Simulation summary

HfGa₂Al (space group No. 139) by r2SCAN meta-GGA -> energy above hull 71 meV/atom, cohesive energy 4.28 eV/atom, states at Fermi level 0.26 per eV per atom, unenhanced Sommerfeld coefficient 2.44 mJ/(mol K²), density 8.57 g/cm³, formation energy with spin-orbit coupling -0.375 eV/atom
loellingite iron diarsenide (FeAs2), under an applied pressure of 8 GPa by PET-OMAD-S (machine-learned potential) -> lowest optical phonon at the zone centre (negative if imaginary) 117.2 cm⁻¹, mean linear thermal expansion coefficient at 300 K 8.390 10⁻⁶/K, mean Grüneisen parameter at 300 K 1.702, heat capacity at constant pressure at 300 K 67.77 J/(mol K), entropy at 298.15 K 75.42 J/(mol K) [observed: FeAs2 (Pnnm) at ambient pressure: standard entropy 80.1 J/(mol K) (298.15 K, evaluated compilation); FeAs2 (löllingite, Pnnm) at ambient pressure: heat capacity 74.4 J/(mol K) (natural mineral)]
amorphous Sr40Al30Si30 oxide by r²SCAN+rVV10 (remark: a learned potential made the glass) -> vibrational entropy at 300 K 2.26 k_B per atom, zero-point energy 81.1 meV/atom
Ba₂Pd₂Bi (space group No. 15) by r²SCAN+rVV10 -> energy above hull 90 meV/atom, cohesive energy 3.94 eV/atom, states at Fermi level 0.58 per eV per atom, unenhanced Sommerfeld coefficient 6.80 mJ/(mol K²), density 8.23 g/cm³, formation energy with spin-orbit coupling -0.753 eV/atom
Y₄SnBi₂ (space group No. 122) by r²SCAN+rVV10 -> energy above hull 48 meV/atom, cohesive energy 4.66 eV/atom, states at Fermi level 0.40 per eV per atom, unenhanced Sommerfeld coefficient 6.58 mJ/(mol K²), density 7.31 g/cm³, formation energy with spin-orbit coupling -0.936 eV/atom
VRh₃Ga₂ (space group No. 123) by r2SCAN meta-GGA -> energy above hull 27 meV/atom, cohesive energy 5.08 eV/atom, states at Fermi level 0.36 per eV per atom, unenhanced Sommerfeld coefficient 5.04 mJ/(mol K²), density 10.18 g/cm³
NdMgPt (space group No. 189) by r2SCAN meta-GGA (remark: 4f levels left out) -> energy above hull 0.0 meV/atom, states at Fermi level 0.80 per eV per atom, unenhanced Sommerfeld coefficient 5.67 mJ/(mol K²), density 8.91 g/cm³, formation energy with spin-orbit coupling -0.945 eV/atom
In2Ge2O7 (space group C2/m), temperature: 300 by PET-OMat, anharmonic (SCPH), at 300 K, on a structure that the potential relaxed and DFT didn't -> volume at 300 K by SCPH in a learned potential 13.58 Å³ per atom, vibrational entropy at 300 K by SCPH in a learned potential 234 J/(mol K)
V₆NiSn (space group No. 200), double counting: fixed, bands: r2scan, kelvin: 600 by r²SCAN+DMFT at 600 K with a fixed double counting -> magnetic ions' share of the states at the poorer edge of the gap by DMFT, taken as 0 if there is no gap or a wide band sets it 0.00 %, electronic heat capacity coefficient by DMFT 48 mJ/(mol K²)
Ru2Al3 (space group I4/mmm) by PBEsol+DMFT -> electronic heat capacity coefficient γ 3.015 mJ/(mol K²)
CaMg2BiAs (space group P3m1) by r2SCAN meta-GGA -> entropy at 298.15 K 175.10 J/(mol K)
MnNi₅Si (space group No. 123) by r2SCAN meta-GGA -> energy above hull 119 meV/atom, cohesive energy 4.68 eV/atom, states at Fermi level 0.77 per eV per atom, unenhanced Sommerfeld coefficient 12.67 mJ/(mol K²), density 7.73 g/cm³
LuTaP₂ (space group No. 194) by r²SCAN, harmonic, at constant volume -> harmonic heat capacity at 298 K by r2SCAN 89.2 J/(mol K)
MgGa₂Sn₂ (space group No. 127) by r2SCAN meta-GGA -> energy above hull 178 meV/atom, cohesive energy 2.70 eV/atom, states at Fermi level 0.40 per eV per atom, unenhanced Sommerfeld coefficient 4.65 mJ/(mol K²), density 5.93 g/cm³, formation energy with spin-orbit coupling 0.088 eV/atom
HfTiTa₂Ge₂ (space group No. 99) by PBEsol+DMFT -> electronic heat capacity coefficient γ 7.398 mJ/(mol K²)
Gd4Ga2O9 (space group P21/c) by r2SCAN meta-GGA -> vibrational entropy (50 K) 27 J/(mol K), vibrational entropy (100 K) 96 J/(mol K), vibrational entropy (200 K) 231 J/(mol K), vibrational entropy (298 K) 340 J/(mol K), vibrational entropy (600 K) 572 J/(mol K), vibrational entropy (1000 K) 754 J/(mol K)
Nd₂Mn₃Cu₉As₇ (space group No. 174) by r2SCAN meta-GGA -> energy above hull 32 meV/atom, states at Fermi level 0.08 per eV per atom, unenhanced Sommerfeld coefficient 4.2 mJ/(mol K²), density 7.65 g/cm³, net moment without 4f moments 4.85 μB per formula unit
amorphous Si59C41 at 2.348 g/cm³ by r²SCAN+rVV10 (remark: a learned potential made the glass) -> vibrational entropy at 300 K 1.58 k_B per atom, zero-point energy 89.3 meV/atom
LaCu₂GaAl (space group No. 119) by r2SCAN meta-GGA -> energy above hull 64 meV/atom, cohesive energy 4.06 eV/atom, states at Fermi level 0.54 per eV per atom, unenhanced Sommerfeld coefficient 6.35 mJ/(mol K²), density 6.53 g/cm³
Y13Ru2 (space group P-1) by r2SCAN meta-GGA -> energy above hull 52 meV/atom, cohesive energy 4.51 eV/atom, states at Fermi level 0.90 per eV per atom, unenhanced Sommerfeld coefficient 31.6 mJ/(mol K²), density 4.82 g/cm³
Pd₂In in which Co and Sb respectively replace 2 of 16 Pd and 4 of 8 In atoms by r2SCAN meta-GGA (remark: it fails the test of stability) -> volume change on forming from the elements -13.47 %, heat of formation -0.4067 eV/atom, energy above competing phases 0.0688 eV/atom
BaMg₂ZnGa (space group No. 107) by r2SCAN meta-GGA -> energy above hull 17 meV/atom, cohesive energy 2.22 eV/atom, states at Fermi level 0.54 per eV per atom, unenhanced Sommerfeld coefficient 6.40 mJ/(mol K²), density 4.12 g/cm³
OsPTe (space group No. 14), element: Te by a learned potential, harmonic, at constant volume, on a structure that the potential relaxed and DFT didn't -> harmonic heat capacity at 298 K by a learned potential 66.0 J/(mol K)
Ta2MnAl3 (space group P63/mmc) by r2SCAN meta-GGA -> energy above hull 0.0 meV/atom, cohesive energy 5.35 eV/atom, states at Fermi level 0.47 per eV per atom, unenhanced Sommerfeld coefficient 6.60 mJ/(mol K²), density 9.05 g/cm³, formation energy with spin-orbit coupling -0.365 eV/atom